Task: estimate the r2SCAN shifted to the HSE06 gap result for Li<sub>3</sub>Sr<sub>2</sub>IrO<sub>6</sub> (P-1).
Answer: index of refraction at 589 nm along a principal axis tilted 14° from a 0.61, refractive index at 589 nm at 51° to the c axis 1.44 and refractive index for 589 nm light polarised at an angle of 30° to the b-axis 2.29

Q: What does r2SCAN+rVV10 shifted to the HSE06 gap give for C<sub>8</sub>H<sub>8</sub>N<sub>2</sub>O (P-1)?
A: The index of refraction at 589 nm along a principal axis tilted 32° from a is 1.53, the refractive index at 589 nm at 27° to the c axis is 1.90 and the refractive index for 589 nm light polarised at an angle of 27° to the b-axis is 2.17.

Task: estimate the r2SCAN+rVV10 shifted to the HSE06 gap result for gamma-aluminum oxyhydroxide (Cmc2<sub>1</sub>).
Answer: real part of the refractive index for E ∥ a at 589 nm 1.62, n<sub>b</sub>(589 nm) 1.64 and c-axis refractive index at 589 nm 1.64
When AlO(OH) (Cmc21) is measured, the refractive index is 1.646 (at 589 nm, least principal value, optical mineralogy) and the refractive index is 1.661 (at 589 nm, greatest principal value, optical mineralogy).

Task: estimate the r2SCAN+rVV10 shifted to the HSE06 gap result for Rb<sub>2</sub>NiSb<sub>2</sub> (Cmcm).
Answer: real part of the refractive index for E ∥ a at 589 nm 3.19, n<sub>b</sub>(589 nm) 3.14 and c-axis refractive index at 589 nm 4.06

Task: estimate the r2SCAN+rVV10 shifted to the HSE06 gap result for LiCa<sub>2</sub>AcSe<sub>4</sub> (P2/m).
Answer: index of refraction at 589 nm along a principal axis tilted 37° from a 2.42, n<sub>b</sub>(589 nm) 2.43 and refractive index at 589 nm at 19° to the c axis 2.46

Q: What does r2SCAN+rVV10 shifted to the HSE06 gap give for SrCdIn<sub>2</sub>Cl<sub>6</sub> (P4mm)?
A: The ordinary-ray index of refraction at a wavelength of 589 nm is 1.92 and the c-axis refractive index at 589 nm is 1.89.

Q: What does r2SCAN+rVV10 shifted to the HSE06 gap give for C<sub>15</sub>H<sub>16</sub>O<sub>2</sub> (P2<sub>1</sub>)?
A: The refractive index at 589 nm at 24° to the c axis is 1.67, the index of refraction at 589 nm along a principal axis tilted 38° from a is 1.70 and the n<sub>b</sub>(589 nm) is 1.71.

Q: What does r2SCAN+U shifted to the HSE06 gap give for Bi<sub>2</sub>FeInO<sub>6</sub> (R3)?
A: The ordinary-ray index of refraction at a wavelength of 589 nm is 2.48 and the c-axis refractive index at 589 nm is 2.38.

Q: What does r2SCAN shifted to the HSE06 gap give for Li<sub>4</sub>RuIrO<sub>6</sub> (C2)?
A: The n<sub>b</sub>(589 nm) is 0.37, the real part of the refractive index for E ∥ a at 589 nm is 0.36 and the refractive index along c* at a wavelength of 589 nm is 2.01.

Task: estimate the r2SCAN+U shifted to the HSE06 gap result for monoclinic Mg2MnWO6 (#14).
Answer: refractive index approximately perpendicular to (001) at a wavelength of 589 nm 2.22, index of refraction at 589 nm along a principal axis tilted 9° from a 2.32 and n<sub>b</sub>(589 nm) 2.34

Task: estimate the r2SCAN shifted to the HSE06 gap + spin-orbit coupling result for bismuth orthoborate (R-3c).
Answer: ordinary-ray index of refraction at a wavelength of 589 nm 2.29 and c-axis refractive index at 589 nm 2.23

Task: estimate the r2SCAN shifted to the HSE06 gap result for Na<sub>3</sub>In<sub>3</sub>RuO<sub>8</sub> (R-3m).
Answer: ordinary-ray index of refraction at a wavelength of 589 nm 2.07 and c-axis refractive index at 589 nm 1.86

Q: What does r2SCAN+rVV10 shifted to the HSE06 gap give for Ba<sub>2</sub>Mg<sub>2</sub>As<sub>3</sub> (C2/m)?
A: The n<sub>b</sub>(589 nm) is 3.11, the refractive index at 589 nm at 24° to the c axis is 3.38 and the index of refraction at 589 nm along a principal axis tilted 12° from a is 3.42.

Q: What does r2SCAN+U+rVV10 shifted to the HSE06 gap give for CoSnF<sub>6</sub>·6H<sub>2</sub>O (P-1)?
A: The index of refraction at 589 nm along a principal axis tilted 35° from a is 1.41, the refractive index at 589 nm at 34° to the c axis is 1.42 and the refractive index at 589 nm at 58° to the c axis is 1.44.

Q: What does r2SCAN+rVV10 shifted to the HSE06 gap give for niobium tetrachloride (C2/m)?
A: The refractive index (589 nm, nearly ⊥ bc plane) is 2.07, the refractive index at 589 nm at 5° to the c axis is 2.52 and the n<sub>b</sub>(589 nm) is 2.62.

Task: estimate the r2SCAN+rVV10 shifted to the HSE06 gap result for (H<sub>3</sub>O)Br·H<sub>2</sub>O (P2<sub>1</sub>/c).
Answer: real part of the refractive index for E ∥ a at 589 nm 1.63, n<sub>b</sub>(589 nm) 1.64 and refractive index along c* at a wavelength of 589 nm 1.65